Calculated properties

ScBiO4 (P2/c), conduction-band electrons
functional: HSE06 + spin-orbit coupling
maximum S²σ/τ at 300 K: 4.1 ×10¹⁰ W/(m K² s)
maximum S²σ/τ at 600 K: 14 ×10¹⁰ W/(m K² s)
maximum S²σ/τ at 900 K: 27 ×10¹⁰ W/(m K² s)

ordered Cs0.5K0.5Po2 (P4/mmm)
functional: r2SCAN+rVV10
computed band gap E_g: 0.00 eV

K2VO6P (P2_1/c)
functional: DFT-r2SCAN
vanadium electric field gradient (V_zz): -6.63 ×10²¹ V/m²
EFG asymmetry (V): 0.33
absolute value of the nuclear quadrupole coupling constant of vanadium: 8.34 MHz
highest nuclear quadrupole resonance frequency of vanadium: 1.77 MHz
phosphorus electric field gradient (V_zz): -3.52 ×10²¹ V/m²
EFG asymmetry (P): 0.35

Fe2O3 (iron sesquioxide) (C2/m)
functional: r2SCAN+U+rVV10
G: 40 GPa
Young's modulus E: 106 GPa
expt.: Fe2O3 (R-3c): Young's modulus 228 GPa (298 K); Fe2O3 (hematite, R-3c): shear modulus 91 GPa (298 K)

Rb2AgVS4 (Fddd), on the r2SCAN+rVV10 structure
functional: mBJ
computed smallest direct gap: 1.84 eV

tavorite lithium manganese hydroxyphosphate
functional: r2SCAN+U
absolute value of the nuclear quadrupole coupling constant of hydrogen: 0.209 MHz
highest nuclear quadrupole resonance frequency of hydrogen: 0.162 MHz
phosphorus electric field gradient (V_zz): -2.28 ×10²¹ V/m²
EFG asymmetry (P): 0.92

GaNi6Te2 (I4mm)
functional: DFT-r2SCAN
atomic volume: 14.4 Å³/atom

Co3Ru4Re (Cmm2), under 1.5 GPa pressure
functional: DFT-r2SCAN
density of electronic states g(E) within roughly 0.2 eV on either side of the Fermi level: 0.871 states/eV per atom
spin polarization P close to the Fermi level: 0.30 %
largest single-site spin moment (m_max): 1.494 μ_B

In2Se (R-3m), on the lattice of In2S
functional: DFT-r2SCAN
average distance from each atom to its closest neighbor: 2.868 Å
average nearest-neighbor distance at the 6-coordinate Se site: 2.888 Å

La3Ir3Ga2 (Cmcm)
functional: DFT-r2SCAN
computed band gap E_g: 0.00 eV

InCs2Sb (P2_1/m), +1% uniaxial deformation along [010], cell otherwise fixed
functional: DFT-r2SCAN
remark: doubtful
electron band mass: 1.04 mₑ

MgP6N12H4 (Cmce)
functional: DFT-r2SCAN
remark: without LO-TO splitting
highest-frequency Γ mode without LO–TO splitting: 3389 cm^-1

Mn2Ba2As2O (C2/m)
functional: DFT-r2SCAN
max. atomic-sphere spin moment m_s: 3.62 μ_B

InSbF6 (R-3), constrained to the InAsF6 lattice
functional: rSCAN
electron band mass: 0.85 mₑ

C4H4O2N2 (P2_1/c)
functional: r2SCAN+rVV10
E_above_hull: 534 meV/atom
cohesive energy (E_coh): 4.66 eV atom⁻¹
ρ: 1.69 g/cm^3

Th2N2Te (I4/mmm)
functional: r2SCAN+rVV10
bulk modulus K: 87 GPa